Measured properties

MgSO4 (Cmcm, Z = 4, 4.2 K, neutron powder diffraction) | measured | cell volume 263 Å³
Cs2KCrF6 (Fm-3m, Z = 4, diffraction) | measured | cell volume 730 Å³
CsGaSe2O6 (C2/m, Z = 8, 173 K, diffraction) | measured | cell volume 1317 Å³
Ni2MnGa (L2_1 Heusler, Fm-3m, Z = 4) | measured | cell volume 198.2 Å³
CeBr3 (D0_19, P63/m, Z = 2) | measured | cell volume 241.9 Å³
NiN4H6O6 (Pca21, Z = 4, 293 K, diffraction) | measured | cell volume 625.5 Å³
Li3N (P6/mmm, 4 atoms per cell, 293 K, powder X-ray diffraction) | measured | cell volume 44.66 Å³
PtS2 (CdI2 type, P-3m1, 3 atoms per cell, 835 K) | measured | cell volume 55.58 Å³